## Sr3Ti2O7 (I4/mmm, Z = 2, X-ray and neutron powder diffraction)
Experimental results
cell volume V: 308.8 Å³, or 12.86 Å³ per atom

## GaRh (Pm-3m, Z = 1, diffraction)
Experimental results
cell volume V: 27.09 Å³, or 13.55 Å³ per atom